[GGA-PBEsol] GaAuLi₂ (space group F4̄3m, cubic): C44 = 59.59 GPa, Poisson's ratio from the Hill-averaged bulk and shear moduli = 0.302
[PET-OMAD-S (machine-learned potential)] MoHfN (space group P3m1, trigonal): C44 = 67.91 GPa, Poisson's ratio from the Hill-averaged bulk and shear moduli = 0.323, vL (polycrystal) = 5.427 km s⁻¹, S-wave velocity of the polycrystalline material = 2.775 km s⁻¹, Debye temperature derived from elastic moduli = 390.1 K
[PET-OMAD-S (machine-learned potential)] TiAg2Al (space group P4mm): C44 = 65.14 GPa, Poisson's ratio from the Hill-averaged bulk and shear moduli = 0.329, vL (polycrystal) = 4.760 km s⁻¹, S-wave velocity of the polycrystalline material = 2.405 km s⁻¹, Debye temperature derived from elastic moduli = 317.9 K
[PET-OMAD-S (machine-learned potential)] Nb₂TiN₃ (space group P6̄m2, hexagonal): C44 = 147.2 GPa, Poisson's ratio from the Hill-averaged bulk and shear moduli = 0.244, vL (polycrystal) = 8.330 km s⁻¹, S-wave velocity of the polycrystalline material = 4.847 km s⁻¹, Debye temperature derived from elastic moduli = 736.1 K
[PET-OMat-S (machine-learned potential)] HgZnS₂ (space group P3m1, trigonal): C44 = 22.69 GPa, highest zone-center phonon frequency of the computed cell = 308.2 1/cm
[GGA-PBEsol] B2 GaRu: C44 = 125.0 GPa, intraband plasma frequency ωp (isotropic average) = 7.534 eV, mean ρ0 × λ over crystal directions = 5.705 10⁻¹⁶ Ω m², Poisson's ratio from the Hill-averaged bulk and shear moduli = 0.302, vL (polycrystal) = 5.863 km s⁻¹, S-wave velocity of the polycrystalline material = 3.119 km s⁻¹
[GGA-PBE] B2 RuZr (space group Pm3̄m, cubic): C44 = 63.57 GPa, Poisson's ratio from the Hill-averaged bulk and shear moduli = 0.309, vL (polycrystal) = 5.622 km s⁻¹, S-wave velocity of the polycrystalline material = 2.953 km s⁻¹, Debye temperature derived from elastic moduli = 379.0 K
[GGA-PBEsol] B2 RuTi (space group Pm3̄m, cubic): C44 = 94.66 GPa, Poisson's ratio from the Hill-averaged bulk and shear moduli = 0.285, vL (polycrystal) = 6.686 km s⁻¹, S-wave velocity of the polycrystalline material = 3.664 km s⁻¹, Debye temperature derived from elastic moduli = 503.3 K
[PET-MAD-S 1.6 (machine-learned potential)] HgCd₂S₂Se (space group I4̄m2, tetragonal): C44 = 19.80 GPa, Poisson's ratio from the Hill-averaged bulk and shear moduli = 0.382, vL (polycrystal) = 3.497 km s⁻¹, S-wave velocity of the polycrystalline material = 1.527 km s⁻¹, Debye temperature derived from elastic moduli = 171.6 K
[GGA-PBE] B2 TlCa: C44 = 25.36 GPa, Poisson's ratio from the Hill-averaged bulk and shear moduli = 0.254, vL (polycrystal) = 2.851 km s⁻¹, S-wave velocity of the polycrystalline material = 1.637 km s⁻¹, Debye temperature derived from elastic moduli = 174.3 K
[GGA-PBEsol] In₂Zn (space group Fm3̄m, cubic): C44 = 11.83 GPa, intraband plasma frequency ωp (isotropic average) = 8.633 eV, mean ρ0 × λ over crystal directions = 8.953 10⁻¹⁶ Ω m², Poisson's ratio from the Hill-averaged bulk and shear moduli = 0.377, vL (polycrystal) = 3.077 km s⁻¹, S-wave velocity of the polycrystalline material = 1.367 km s⁻¹
[MACE-MPA-0 (machine-learned potential)] InBP2 (space group R-3m): C44 = 11.15 GPa, Poisson's ratio from the Hill-averaged bulk and shear moduli = 0.409, vL (polycrystal) = 4.257 km s⁻¹, S-wave velocity of the polycrystalline material = 1.671 km s⁻¹, Debye temperature derived from elastic moduli = 220.0 K
[GGA-PBEsol] cubic ReO3 (space group Pm-3m), at 20 GPa: C44 = 60.19 GPa, Poisson's ratio from the Hill-averaged bulk and shear moduli = 0.321, vL (polycrystal) = 8.299 km s⁻¹, S-wave velocity of the polycrystalline material = 4.266 km s⁻¹, Debye temperature derived from elastic moduli = 612.9 K [experimental value: ReO3 (ReO3 type, Pm-3m) at ambient pressure: C44 = 68 GPa (single crystal, 303 K, free vibration resonance); ReO3 (cubic, Pm-3m) at ambient pressure: Poisson's ratio = 0.235 (293 K, Hill average from single-crystal elastic constants, resonance), Debye temperature = 576.1 K (single crystal, 293 K, from elastic constants, from Hill average of single-crystal elastic constants, resonance)]
[GGA-PBE] fcc Au: C44 = 26.43 GPa, Poisson's ratio from the Hill-averaged bulk and shear moduli = 0.437, vL (polycrystal) = 3.008 km s⁻¹, S-wave velocity of the polycrystalline material = 1.007 km s⁻¹, Debye temperature derived from elastic moduli = 130.3 K [experimental value: C44 = 42 GPa (fcc), Poisson's ratio = 0.44 (polycrystal, 295 K), longitudinal speed of sound = 3316 m/s, transverse speed of sound = 1190 m/s (fcc), Debye temperature = 165 K (fcc)]
[GGA-PBEsol] V (space group Im-3m), at 12 GPa: C44 = 20.91 GPa, Poisson's ratio from the Hill-averaged bulk and shear moduli = 0.426, vL (polycrystal) = 6.503 km s⁻¹, S-wave velocity of the polycrystalline material = 2.336 km s⁻¹, Debye temperature derived from elastic moduli = 342.5 K [experimental value: V (Im-3m) at ambient pressure: Poisson's ratio = 0.37 (polycrystal, 295 K), transverse speed of sound = 2.78 km/s (polycrystal, 293 K), Debye temperature = 380 K (calorimetric, low-temperature limit); V (bcc, Im-3m) at ambient pressure: C44 = 43 GPa, longitudinal speed of sound = 6000 m/s]
[PET-OMat-S (machine-learned potential)] Ti₃Co (space group P4/mmm, tetragonal): C44 = 61.07 GPa, Poisson's ratio from the Hill-averaged bulk and shear moduli = 0.323, vL (polycrystal) = 5.919 km s⁻¹, S-wave velocity of the polycrystalline material = 3.025 km s⁻¹, Debye temperature derived from elastic moduli = 408.8 K